Computed values

r²SCAN run on RbHgTlCl6 in P312 finished: bulk modulus = 15 GPa
PBEsol run on KCd2InTe3Se in Cm finished: bulk modulus = 20 GPa
r²SCAN run on Mg4PdPtGe2 in P-6m2 finished: bulk modulus = 91 GPa
r2SCAN+rVV10 run on Zr4AsTe5 in C2/m finished: bulk modulus = 58 GPa
LDA run on B2 RhFe, keeping the RhGa lattice finished: bulk modulus = 193 GPa
PBEsol run on scheelite-type silver pertechnetate in I4_1/a finished: bulk modulus = 51 GPa
r²SCAN run on Ba2MgC6O6N6 in R-3 finished: bulk modulus = 72 GPa
PBE+U run on zircon-type holmium orthovanadate finished: bulk modulus = 131 GPa; vs measured: bulk modulus = 143 GPa (powder, high-pressure X-ray diffraction in argon)
r²SCAN run on Ba2CoO4 in I4/mmm finished: bulk modulus = 91 GPa
r2SCAN+rVV10 run on VMn5Sn10Sb2 in F222 finished: bulk modulus = 59 GPa
r2SCAN+rVV10 run on La6AsP2S3 in C2/m finished: bulk modulus = 81 GPa
r²SCAN run on Cu2RhSn in P4/mmm finished: bulk modulus = 164 GPa